Computed values

Compound  Symmetry  System  Method  Remark  Result  experiment
BaFeF4  #36  -  r²SCAN+D3  -  unit cell dimension a 4.298 Å; unit-cell parameter b 14.761 Å; length of lattice vector c 5.654 Å  a = 4.24, b = 14.873, c = 5.834 Å (diffraction, on the paper's own axes)
Ge22Te64Se14 glass (at.%)  -  -  r²SCAN with HSE06's shift  a learned potential made the glass  n at 1550 nm 4.113  -
BaCuSF  #129  -  revTPSS  -  calculated Eg 1.60 eV  band gap = 3.2 eV (298 K, bulk sample, undoped)
NaNb3O8  #72  -  r2SCAN  -  average phonon frequency of the Na atoms 158 cm^-1; average phonon frequency of the Nb atoms 251 cm^-1; average phonon frequency of the O atoms 449 cm^-1  -
Eu3HgSTe3  #160  +1% equibiaxial strain in (11-20)  r2SCAN  -  mean atomic volume 31.6 Å3/atom  -
LaScAgIn  F-43m  -  r2SCAN  -  ε″ (interband, 3 eV) 15; ε″ (interband, 5 eV) 9.2  -
TiW7  #229  -  r2SCAN  -  phonon cut-off frequency ν_max 316 cm^-1; phonon band centre 177 cm^-1; Debye temperature ΘD based on the mean phonon frequency ⟨ω⟩ 340 K; width of the largest phonon bandgap 75 cm^-1; vibrational zero-point energy 32.9 meV/atom; constant-volume specific heat capacity at 298 K 0.140 J g⁻¹ K⁻¹  -
La2PuO6  Immm  -  r2SCAN  -  electron effective mass for density of states calculations 1.3 mₑ; conduction band effective density of states Nc at 300 K 3.7e+19 cm⁻³; energy distance to the next-lowest conduction band with the same spin orientation 0.53 eV; E_CBM(opposite spin) − E_CBM 1.31 eV; valence-band hole effective mass 5.3 mₑ; hole DOS mass mdh 6.9 mₑ  -